Na5CoHO4 (Pnma, Z = 8, diffraction) by measurement -> cell volume V 1190 Å³